DFT-r2SCAN run on BaNb2O6 (Pbam) finished: theoretical least direct gap = 3.63 eV [observed: BaNb2O6 (C2221): band gap = 3.84 eV (powder, diffuse reflectance)]
DFT-r2SCAN run on Co2Al5 (P63/mmc) finished: theoretical band gap = 0.00 eV